1. Sr2NiH2O2 (I4/mmm): r2SCAN linear response, Monte Carlo Néel point calculated by the linear-response method 593 K
2. MnLa2N3 (Immm): r2SCAN linear response, Monte Carlo Néel point calculated by the linear-response method 298 K
3. CoFeF6 (P4/mmm): r2SCAN linear response, Monte Carlo Néel point calculated by the linear-response method 577 K
4. chalcopyrite FeAgSe2: r2SCAN linear response, Monte Carlo Néel point calculated by the linear-response method 750 K
5. α-MnSe, transition: Néel: PBE linear response, Monte Carlo Néel point calculated by the linear-response method 172 K [observed: Néel temperature = 130 K (roughly, in a sample partly turned to the NiAs type, by neutron diffraction)]
6. CoBaS2 (I-42d): r2SCAN linear response, Monte Carlo Néel point calculated by the linear-response method 238 K [observed: CoBaS2 (P4/nmm): Néel temperature = 290 K (roughly, from the peak in specific heat, on a powder)]